HfZnAl4 in Cmmm, no. 65; DFT (r2SCAN); volume per atom: 16.4 Å3/atom
Hf3AlC in Cmcm, no. 63; DFT (r2SCAN); volume per atom: 17.3 Å3/atom
SrIr2BeB in P4/mmm, no. 123; DFT (r2SCAN); volume per atom: 17.2 Å3/atom
Zr3CS4 in R-3m, no. 166; DFT (r2SCAN); volume per atom: 20.5 Å3/atom
YGaCO in P6_3mc, no. 186; DFT (PBEsol); volume per atom: 13.5 Å3/atom
GdAu3O6 in P-3m1, no. 164; hybrid DFT (HSE06); volume per atom: 14.6 Å3/atom
Pd2Te2Se in P2_1/m, no. 11; DFT (r2SCAN); volume per atom: 22.9 Å3/atom
LaPb in I4_1/amd, no. 141; DFT (PBEsol); volume per atom: 30.6 Å3/atom
AlGa3O6 in R3, no. 146, +1% biaxial strain parallel to (0001); GFN1-xTB (tight binding); volume per atom: 10.5 Å3/atom
Y5Al in Cmmm, no. 65; DFT (r2SCAN); volume per atom: 29.5 Å3/atom
delafossite copper aluminum oxide in R-3m, no. 166; DFT (r2SCAN); volume per atom: 9.9 Å3/atom; vs measured: volume 10.04 Å³/atom (diffraction)
PbCd4S5 in Imm2, no. 44; PET-MAD-S 1.6 (machine-learned potential); volume per atom: 27.1 Å3/atom